Calculated properties

r2SCAN gives Ti4BiSb (space group Cmmm, No. 65) an energy above the ground-state hull of 66 meV atom⁻¹, a cohesive energy of the solid of 4.26 eV per atom, a DOS at the Fermi level of 0.66 per eV per atom, a bare linear specific-heat coefficient γb of 9.30 mJ/(mol K²), a crystallographic density Dx of 7.70 g/cc and an E_form (SOC) of -0.315 eV per atom.
r2SCAN gives Sr4PdTl3 (space group P4/mmm, No. 123) an energy above the ground-state hull of 38 meV atom⁻¹, a cohesive energy of the solid of 2.69 eV per atom, a DOS at the Fermi level of 0.21 per eV per atom, a bare linear specific-heat coefficient γb of 3.92 mJ/(mol K²), a crystallographic density Dx of 7.04 g/cc and an E_form (SOC) of -0.542 eV per atom.
r2SCAN gives Cu5Ge (space group R32, No. 155) an energy above the ground-state hull of 9 meV atom⁻¹, a cohesive energy of the solid of 3.88 eV per atom, a DOS at the Fermi level of 0.29 per eV per atom, a bare linear specific-heat coefficient γb of 4.08 mJ/(mol K²) and a crystallographic density Dx of 9.00 g/cc.
r2SCAN predicts that Mn2Au8Ga (space group C2/m, No. 12) has an energy above the ground-state hull of 45 meV atom⁻¹, a cohesive energy of the solid of 3.51 eV per atom, a DOS at the Fermi level of 0.28 per eV per atom, a bare linear specific-heat coefficient γb of 7.4 mJ/(mol K²), a crystallographic density Dx of 15.59 g/cc and an E_form (SOC) of -0.181 eV per atom.
r2SCAN gives CaCuZn2 (space group Cmcm, No. 63) an energy above the ground-state hull of 22 meV atom⁻¹, a cohesive energy of the solid of 2.47 eV per atom, a DOS at the Fermi level of 0.41 per eV per atom, a bare linear specific-heat coefficient γb of 3.84 mJ/(mol K²) and a crystallographic density Dx of 5.28 g/cc.
r2SCAN predicts that Ti5Rh4Zn (space group P4/mmm, No. 123) has an energy above the ground-state hull of 75 meV atom⁻¹, a cohesive energy of the solid of 5.33 eV per atom, a DOS at the Fermi level of 1.07 per eV per atom, a bare linear specific-heat coefficient γb of 25.2 mJ/(mol K²) and a crystallographic density Dx of 8.02 g/cc.
r2SCAN predicts that ScHfPtCu (space group F-43m, No. 216) has an energy above the ground-state hull of 69 meV atom⁻¹, a cohesive energy of the solid of 5.70 eV per atom, a DOS at the Fermi level of 0.65 per eV per atom, a bare linear specific-heat coefficient γb of 6.16 mJ/(mol K²), a crystallographic density Dx of 11.48 g/cc and an E_form (SOC) of -0.716 eV per atom.
r2SCAN gives Au3InGa7 (space group R-3c) an energy above the ground-state hull of 83 meV atom⁻¹, a cohesive energy of the solid of 3.07 eV per atom, a DOS at the Fermi level of 0.37 per eV per atom, a bare linear specific-heat coefficient γb of 9.7 mJ/(mol K²), a crystallographic density Dx of 9.57 g/cc and an E_form (SOC) of -0.129 eV per atom.
r2SCAN predicts that cubic SrCoO3 has an energy above the ground-state hull of 95 meV atom⁻¹, a cohesive energy of the solid of 4.95 eV per atom, a DOS at the Fermi level of 0.52 per eV per atom, a bare linear specific-heat coefficient γb of 6.10 mJ/(mol K²) and a crystallographic density Dx of 5.88 g/cc. In the lab, it shows a Sommerfeld coefficient of 45.7 mJ/(mol K²) (from the heat capacity, on a polycrystal) and a density of 5.605 g/cm³ (perovskite, from unit-cell volume).
r2SCAN predicts that Y4Ge3Si (space group Pmm2) has an energy above the ground-state hull of 5 meV atom⁻¹, a cohesive energy of the solid of 5.05 eV per atom, a DOS at the Fermi level of 0.44 per eV per atom, a bare linear specific-heat coefficient γb of 8.32 mJ/(mol K²) and a crystallographic density Dx of 5.56 g/cc.
r2SCAN predicts that BaAg2Ga3 (space group Cmcm, No. 63) has an energy above the ground-state hull of 64 meV atom⁻¹, a cohesive energy of the solid of 3.01 eV per atom, a DOS at the Fermi level of 0.26 per eV per atom, a bare linear specific-heat coefficient γb of 3.60 mJ/(mol K²) and a crystallographic density Dx of 7.11 g/cc.
r2SCAN predicts that MgRh2Zn2 (space group C2/m, No. 12) has an energy above the ground-state hull of 93 meV atom⁻¹, a cohesive energy of the solid of 3.48 eV per atom, a DOS at the Fermi level of 0.46 per eV per atom, a bare linear specific-heat coefficient γb of 5.45 mJ/(mol K²) and a crystallographic density Dx of 8.41 g/cc.
r2SCAN gives Zr5NiPb3 (space group P6_3/mcm, No. 193) an energy above the ground-state hull of 0.0 meV atom⁻¹, a cohesive energy of the solid of 5.04 eV per atom, a DOS at the Fermi level of 0.84 per eV per atom, a bare linear specific-heat coefficient γb of 17.82 mJ/(mol K²), a crystallographic density Dx of 9.63 g/cc and an E_form (SOC) of -0.429 eV per atom.
r2SCAN predicts that LiSr3In2 (space group P-3m1) has an energy above the ground-state hull of 15 meV atom⁻¹, a cohesive energy of the solid of 2.36 eV per atom, a DOS at the Fermi level of 0.55 per eV per atom, a bare linear specific-heat coefficient γb of 7.80 mJ/(mol K²) and a crystallographic density Dx of 4.04 g/cc.
r2SCAN predicts that CaMgAgZn (space group F-43m, No. 216) has an energy above the ground-state hull of 78 meV atom⁻¹, a cohesive energy of the solid of 2.23 eV per atom, a DOS at the Fermi level of 0.50 per eV per atom, a bare linear specific-heat coefficient γb of 4.72 mJ/(mol K²) and a crystallographic density Dx of 4.65 g/cc.
r2SCAN predicts that NbMo (space group P4/nmm) has an energy above the ground-state hull of 43 meV atom⁻¹, a cohesive energy of the solid of 6.12 eV per atom, a DOS at the Fermi level of 0.57 per eV per atom, a bare linear specific-heat coefficient γb of 2.68 mJ/(mol K²) and a crystallographic density Dx of 9.41 g/cc. Measurements on Nb0.5Mo0.5 (alloy, bcc, Im-3m) find a Sommerfeld coefficient of 2.01 mJ/(mol K²).